Calculated properties

Calculations on Ti2Co3Sn2 (R3m) with DFT (r2SCAN) (remark: the magnetic order is undecided) yield a magnetization M of 0.00 μ_B/atom.

With DFT (r2SCAN), we obtain for the Co-Ru-Ga compound CoRu5Ga6 (Immm) a magnetization M of 0.00 μ_B/atom.

With r2SCAN+rVV10, we obtain for NpOBr4 (I4/m) a magnetization M of 0.00 μ_B/atom.

With DFT (r2SCAN), we obtain for gadolinium yttrium oxide (GdYO3) (Pnma) a magnetization M of 0.00 μ_B/atom.

With r2SCAN+U+rVV10, we obtain for KFeH4P4O14 (P-1) a magnetization M of 0.00 μ_B/atom.

Calculations on MnCrB2 (Amm2) (on the lattice of WCrB2) with HISS (remark: doubtful: the cells may be in different spin or electronic states, so their differences needn't come from the stated change) yield a magnetization M of 0.78 μ_B/atom.

With r2SCAN+U, we obtain for CuNiPt2O6 (Cmmm) a magnetization M of 0.00 μ_B/atom.

With r2SCAN+rVV10, we obtain for potassium palladium fluoride (K2PdF5) (P4/mmm) a magnetization M of 0.00 μ_B/atom.

Calculations on Cu6InO8Cl (Fm-3m) with DFT (r2SCAN) yield a magnetization M of 0.12 μ_B/atom.

Calculations on Ba4Zn (I4/mmm) with DFT (r2SCAN) yield a magnetization M of 0.00 μ_B/atom.

With DFT (r2SCAN), we obtain for L12 MnPt3 (Pm-3m) a magnetization M of 1.15 μ_B/atom. When it is measured, the saturation moment per atom is 1.01 μB.

With hybrid DFT (HSE06), we obtain for TiGe7O16 (P-4) a magnetization M of 0.00 μ_B/atom.